Within r²SCAN, GdPtSbO6 (No. 149) is found to have a linear pressure coefficient of Eg of 10.8 meV/GPa, a computed volume deformation potential of the band gap aV of -1.67 eV, a computed derivative of the smallest direct gap with respect to ln V of -2.15 eV, a logarithmic volume derivative of the magnetic moment of 0.02 and a bulk modulus of 155 GPa.
CuAgHgSnS4 (I-4) was studied in r²SCAN, where its cell parameter a equals 5.737 Å, its unit-cell edge length c equals 11.15 Å, its ρ equals 5.604 g cm⁻³, its mean distance to the closest neighbouring atom equals 2.378 Å, its minimum distance from Sn to its nearest neighbors equals 2.439 Å and its distance from tin to the furthest atom in its first coordination sphere equals 2.439 Å.
melt-quenched amorphous La0.72Al0.28O1.5 was studied in r2SCAN+rVV10 (remark: a learned potential made the glass; this method failed its lab check; its conductivities tend to be low), where its κAF(600 K) equals 0.814 W/(m K).
C13H9ClFNO (No. 9) was studied in r2SCAN+rVV10, where its computed smallest valence-to-conduction band separation at the same k-point equals 3.91 eV.
Within r2SCAN+rVV10, La7Co2Bi3 (No. 65) is found to have a Js of 0.027 T and a degree of spin polarisation at the Fermi energy of -1 %.
Ba4NiO6 (No. 167) was studied in r2SCAN+U shifted to the HSE06 gap, where its computed offset of the absorption onset above the band gap equals 0.15 eV, its photon energy at which the direct absorption coefficient reaches 10 μm⁻¹ equals 2.88 eV, its α_direct at λ = 589 nm equals 0.00 per μm and its limiting efficiency of a 0.5-micrometre-thick solar cell based on the direct absorption spectrum equals 9.5 %.
Mn2Sn (No. 194) was studied in r²SCAN, where its V/N equals 18 Å3/atom. Experimentally, it has a volume of 15.48 Å³/atom (diffraction).
HfW2N (No. 129) was studied in TPSS (remark: doubtful: it includes the strain energy of another functional's geometry), where its formation energy equals -0.9 eV atom⁻¹.
ZnPb3Se2Te2 (Cmmm) was studied in LDA (remark: doubtful: it includes the strain energy of another functional's geometry), where its formation energy equals -0.4 eV atom⁻¹.
melt-quenched amorphous O0.6364La0.1818Hf0.1818 was studied in r2SCAN+rVV10 (remark: a learned potential made the glass), where its electronic contribution to the dielectric constant equals 4.26 and its ε_static equals 25.0.
Within WC, FeCoNi2B4 (No. 6) (remark: doubtful: it includes the strain energy of another functional's geometry) is found to have a formation energy of -0.4 eV atom⁻¹.
Within r2SCAN with HSE06 band edges, the point defect Cl_S in 6H-ZnS (2a site (0, 0, 0.13), most favorable growth conditions for the defect) (remark: further charges may be stable) is found to have a midgap formation energy of 0.26 eV.
The point defect Al_Cu in Ba2CuZnO4 (No. 123) (1 out of 4) was studied in r²SCAN (remark: doubtful), where its substitution energy E_sub equals -4.4 eV.
Within r²SCAN, MgCN2 (No. 122) is found to have an average phonon frequency of the Mg atoms of 313 cm-1, an average phonon frequency of the C atoms of 874 cm-1 and an average phonon frequency of the N atoms of 594 cm-1.
Within HSE06, Cr2B (No. 140) (-2% (001) biaxial strain) is found to have a V/N of 9 Å3/atom. Experiment gives unstrained Cr2B (I4/mcm) a volume of 9.67 Å³/atom (diffraction).
Within r²SCAN, Tm3CS2 (No. 71) is found to have a ρ of 8.69 g cm⁻³, an energy above the lowest-energy combination of other phases of 12 meV/atom and a density of states at the Fermi level of 0.23 per eV per atom.
Within r²SCAN, Ca4AlP (No. 13) (remark: metallic, and in good metals electrons carry most of the heat) is found to have a bulk modulus divided by modulus of rigidity of 1.71, a longitudinal sound velocity of 5.18 km/s, a transverse wave speed cT of 2.97 km/s, a Debye-averaged speed of sound of 3.30 km/s, a θD of 305 K and a lower limit of lattice thermal conductivity of 0.60 W/(m K).
Within optB88-vdW, Ta2NiSi2 (No. 127) is found to have a V/N of 14 Å3/atom.
Rb4BeO3 (No. 2) was studied in r²SCAN, where its electron density-of-states effective mass equals 0.46 mₑ, its effective density of states in the conduction band at room temperature equals 7.8e+18 cm⁻³, its energy difference between the first and second conduction bands equals 1.85 eV, its effective mass (holes) equals 9.7 mₑ, its hole density-of-states effective mass equals 9.1 mₑ and its Nv at room temperature equals 6.9e+20 cm⁻³.
Within PBEsol, Na3In2GaO6 (No. 162) (ε = +2% along [0001], all other strain components zero) is found to have an elastic strain energy of 3.095 meV/atom and a uniaxial stress σ (positive in tension) of 4.056 GPa.
amorphous Ge33As9Te58 was studied in r2SCAN+rVV10 (remark: a learned potential made the glass; this method failed its lab check; its conductivities tend to be low), where its κAF(300 K) equals 0.144 W/(m K) and its α(300 K) equals 0.115 mm²/s.
Within TM, BaReF6 (No. 166) is found to have a net magnetic moment μ of 0.4 μB/atom.
Within PBEsol, the point defect Zr_Al (site 1 of 2) in D022 NbAl3 (1 out of 27) is found to have a DOS within ~0.4 eV of EF of 0.218 states/eV per atom.
Within r²SCAN, Y2Hf2Sn2N (No. 139) is found to have an electric field gradient (EFG) Vzz at yttrium nuclei of -3.49 ×10²¹ V/m², an EFG asymmetry parameter η at the Y site of 0.00, an electric field gradient (EFG) Vzz at hafnium nuclei of -39.9 ×10²¹ V/m², an EFG asymmetry parameter η at the Hf site of 0.08, a size of the Hf NMR quadrupolar coupling CQ of 3253 MHz and a highest nuclear quadrupole resonance frequency of hafnium of 697 MHz.
Within r²SCAN, Sr7Ge3O2 (No. 65) is found to have a ρ of 4.52 g cm⁻³, an energy above the lowest-energy combination of other phases of 129 meV/atom, an E_coh of 3.81 eV atom⁻¹ and a density of states at the Fermi level of 0.15 per eV per atom.
Within PBEsol, HfTaPd6 (No. 123) is found to have a V/N of 15 Å3/atom.
Within r²SCAN, Zr2V3Al (No. 166) (remark: With all its spins parallel, the crystal lies 17 meV per spin above this order in r2SCAN, which is far less than in the model. So its spins don't follow the model, and none of these values can be relied on) is found to have a Weiss temperature θW of -80 K.
Within r2SCAN+U, KMnAmWO6 (No. 4) is found to have a 3p orbital population per K atom (occupied states) of 5.9, a mean energy of the filled potassium 3p states measured from the valence band edge of -13.15 eV, a 3d orbital population per Mn atom (occupied states) of 5.1, a mean energy of the filled manganese 3d states measured from the valence band edge of -2.80 eV, a 6d orbital population per Am atom (occupied states) of 1.1 and a mean energy of the filled americium 6d states measured from the valence band edge of -4.50 eV.
Within r²SCAN, fresnoite (Ba2TiSi2O8) is found to have a refractive index n⊥ for polarisation normal to c of 1.788 and a refractive index nc (E ∥ c) of 1.758. Measurements on it find a refractive index of 1.775 (at 589 nm, in the basal plane) and a refractive index of 1.765 (at 589 nm, along c).
Ba2RhPd3Ge4 (No. 115) was studied in r²SCAN, where its orbital-resolved DOS at EF for Ba 5d (eV⁻¹ per Ba atom) equals 0.48, its orbital-resolved DOS at EF for Rh 4d (eV⁻¹ per Rh atom) equals 0.97, its orbital-resolved DOS at EF for Pd 4d (eV⁻¹ per Pd atom) equals 0.30, its orbital-resolved DOS at EF for Ge 4s (eV⁻¹ per Ge atom) equals 0.045 and its orbital-resolved DOS at EF for Ge 4p (eV⁻¹ per Ge atom) equals 0.61.
Within r2SCAN shifted to the HSE06 gap, K2TiF6 (No. 164) is found to have a static index of refraction (electronic only) of 1.52, a high-frequency dielectric constant of 2.31, a 589 nm refractive index of 1.53, a Δn(λ → ∞) of 0.018, a Δn(589 nm) of 0.018 and a constringence of 58. As measured, it has a refractive index of 1.475 (at 589 nm).
Within r²SCAN, α-KErW2O8 is found to have a V/N of 13 Å3/atom.